Computed values

## RuScSr2O6 (space group P4/mmm), P4/mmm ordering, 67% unlike pairs
r2SCAN results
D_calc: 5.435 g/cm^3
average distance from each atom to its closest neighbor: 2.122 Å

## C14H4S12 (space group P21), uniaxially strained by -2.4% along [100]
optB86b-vdW results
calculated bandgap: 1.24 eV

## SnZnCa(001) (space group Pnma), 15.9-Å-thick slab
r2SCAN results
specific surface energy: 0.90 J/m2

## Ga4Cu4La3 (space group Immm)
r2SCAN results
reflectivity (450 nm): 46 %
reflectivity (550 nm): 50 %
reflectivity (633 nm): 56 %
reflectivity (650 nm): 59 %

## CrMo2Ta (space group F-43m)
r2SCAN results
net spin moment: 0.05 Bohr magnetons per atom

## ZrSiTe (space group P4/nmm)
r2SCAN + spin-orbit coupling results
remark: The undoped crystal's own electrons and holes change the coefficient by 10 μV/K or more up to 10²¹ per cm³ at 300 K, up to 10²¹ at 600 K and up to 10²¹ at 900 K, and the second set's often at heavier doping and lower temperature too. Those values, of which some even have their sign reversed, hang on the overlap, and on giving electrons and holes the same relaxation time. r2SCAN can close a real gap. HSE06 gives these bands no gap
intrinsic Seebeck coefficient at room temperature with DOS scattering: 4 uV/K
intrinsic Seebeck coefficient at 600 K with DOS scattering: 8 uV/K
intrinsic Seebeck coefficient at 900 K with DOS scattering: 10 uV/K

## Ni3B (trinickel boride) (space group Pnma), T/K = 600
r2SCAN results
remark: metallic, and in good metals electrons carry most of the heat; by r2SCAN, their part is 43 W/(m K) at 300 K; the lattice part leaves out scattering by electrons, so may be too high
κph: 3.4 W/(m K)
isotopically pure lattice thermal conductivity: 3.5 W/(m K)
polycrystalline lattice thermal conductivity (100 nm grain size): 2.9 W/(m K)
phonon thermal diffusivity Dph: 0.80 mm²/s
volumetric specific heat at constant volume: 4.31 MJ/(m³ K)
heat-capacity-weighted anharmonic phonon linewidth as a percentage of frequency: 3.9

## Li3PTeSe3 (space group Cm), -0.75% biaxial strain in the (100) plane
r2SCAN results
static relative permittivity: 8.0

## Y3CuGeSe7 (space group P63), Y on Ge's site
r2SCAN with HSE06 band edges results
remark: further charges may be stable
(0/−1) acceptor level above the valence band: 0.29 eV
(0/−1) acceptor level below the conduction band: 1.77 eV

## BC8 silicon, uniaxially strained by -1.2% along [111]
r2SCAN results
remark: metallic, and in good metals electrons carry most of the heat; the lattice part leaves out scattering by electrons, so may be too high
softest optical mode frequency at q = 0 (negative if unstable): 174.2 cm^-1
isotropic average of the lattice thermal conductivity tensor at room temperature: 33.06 W/(m K)
lattice contribution to the thermal conductivity normal to the c axis at room temperature: 34.01 W/(m K)
lattice thermal conductivity parallel to c (300 K): 31.16 W/(m K)
isotopically pure lattice thermal conductivity κ_pure at room temperature, averaged over x, y and z: 34.14 W/(m K)
observed: unstrained Si (Ia-3): thermal conductivity = 20 W/(m K) (polycrystal, 300 K, measured total)

## Mo6PbSe8 Chevrel phase
r2SCAN results
ρλ figure of merit along the worst transport axis: 69.6 ×10⁻¹⁶ Ω m²

## ZnY2 (space group I4/mmm)
r2SCAN results
fractional change in magnetic moment per fractional change in volume: -0.37
hydrostatic bulk modulus: 52.9 GPa

## V3FeZn2O8 (space group R-3m)
r2SCAN + spin-orbit coupling results
vanadium orbital moment m_orb for S ∥ c: -0.033 Bohr magnetons
μ_orb of V (spins ∥ a): -0.029 Bohr magnetons

## Tl2O3 (space group R-3c)
derived from VASP (r2SCAN) and from the RPA on formation and cohesion (on r2SCAN's orbitals) results
absolute difference between the RPA and DFT formation energies: 0.024 eV atom⁻¹

## DyVO4 (space group I41/amd)
r2SCAN0 results
remark: 4f levels left out
calculated direct gap Eg^dir: 5.68 eV
observed: band gap = 3.72 eV (powder, diffuse reflectance)

## SrHfxTi1−xO3 (x = 0.75)/SrSnxGe1−xO3 (x = 0.5), pseudomorphic on SrHf0.75Ti0.25O3(001)
a dielectric-dependent hybrid + spin-orbit coupling results
remark: this method failed a lab check: barrier for electrons
conduction band lineup (SrSn0.5Ge0.5O3 measured from SrHf0.75Ti0.25O3): -1.629 eV